[PET-OMAD-S (machine-learned potential)] Zn2CdHgSe4 (I-42m): volume = 25 Å³ per atom
[r²SCAN] Y4Ag2ZnAl (R-3m): volume = 24 Å³ per atom
[r²SCAN] Ti2FeCoSi (P1): volume = 13 Å³ per atom
[r²SCAN+rVV10] Ag2BiGeS4 (Pmn2_1): volume = 23 Å³ per atom
[r²SCAN+rVV10] C10H14B2Cl4N2O4Pt (P-1): volume = 11 Å³ per atom [experimental value: volume 11.96 Å³/atom (293 K, diffraction)]
[SG4] Y4SeO2 (R-3m): volume = 19 Å³ per atom
[rVV10] VAsO5 (P4/nmm): volume = 13 Å³ per atom [experimental value: VAsO5 (P21/c): volume 11.92 Å³/atom (298 K, diffraction)]
[r²SCAN] ScTi3N5 (Pbam): volume = 10 Å³ per atom
[r²SCAN+rVV10] Ba2La4As3N2 (I4/mmm): volume = 28 Å³ per atom
[r²SCAN+U] Zn3V2Si4O14 (C2/c): volume = 11 Å³ per atom
[PBEsol] Y3BiO (Pm-3m): volume = 21 Å³ per atom
[r²SCAN+rVV10] LaZrSe3 (Cmcm): volume = 25 Å³ per atom
[PBEsol] CaCrH6 (R-3): volume = 8 Å³ per atom
[r²SCAN+rVV10] PdSc7Br12 (R-3): volume = 26 Å³ per atom
[PET-OMat-S (machine-learned potential)] CsKZn2Sb2 (P-3m1): volume = 35 Å³ per atom
[r²SCAN] Bi2MgMnS4Br2 (C2/m): volume = 24 Å³ per atom
[HISS] RuCoNi2Si8 (R-3m), at p = 6 GPa: volume = 13 Å³ per atom
[r²SCAN] Zr5Zn (Cmmm): volume = 22 Å³ per atom
[vdW-DF-C09] NiAu3 (I4/mmm): volume = 16 Å³ per atom
[r²SCAN] Sr2Mg3Pt2 (C2/m): volume = 25 Å³ per atom
[r²SCAN+rVV10] Tl2RaO2 (R-3m): volume = 23 Å³ per atom
[r²SCAN+rVV10] TlTaS2 (P-6m2): volume = 22 Å³ per atom
[r²SCAN] Li4AgAuSb2 (P-4m2): volume = 18 Å³ per atom
[r²SCAN] LaPdPtAl (P-6m2): volume = 21 Å³ per atom